CdIBr (Pmn21) by HSE06+D3 → cell volume per atom 31.1 Å³/atom
Rb6Po2S (P-3m1) by DFT-r2SCAN → cell volume per atom 49.7 Å³/atom
BeB₂S₄ (P-42m, no. 111) by HSEsol → cell volume per atom 13.5 Å³/atom
Na₂RuNbO₆ (R-3, no. 148) by r²SCAN+rVV10 → cell volume per atom 12.3 Å³/atom
V₂OBr₂ (I4/mmm, no. 139) by r²SCAN+U+rVV10 → cell volume per atom 20.0 Å³/atom
Ca₃IrPt₂Sn₃ (P-62m, no. 189) by DFT-r2SCAN → cell volume per atom 21.9 Å³/atom
HgCl2 (Pnma) by optB86b-vdW → cell volume per atom 27.2 Å³/atom [experiment: volume = 27.37 Å³/atom (diffraction)]
ScW2B6 (P6/mmm) by DFT-r2SCAN → cell volume per atom 8.9 Å³/atom
MgO (Fm-3m), at 6 GPa by PBE+D3(BJ) → cell volume per atom 9.0 Å³/atom [experiment: MgO (Fm-3m) at ambient pressure: volume = 9.28 Å³/atom (77 K, diffraction)]
GdBO₃ (P2₁2₁2₁, no. 19) by DFT-PBE → cell volume per atom 10.8 Å³/atom [experiment: GdBO3 (P63/mmc): volume = 12.60 Å³/atom (diffraction)]
TaH₂ (Fm-3m, no. 225) by DFT-r2SCAN → cell volume per atom 7.7 Å³/atom
CsRb₂I₃ (P-3m1, no. 164) by r²SCAN+D3(BJ) → cell volume per atom 44.1 Å³/atom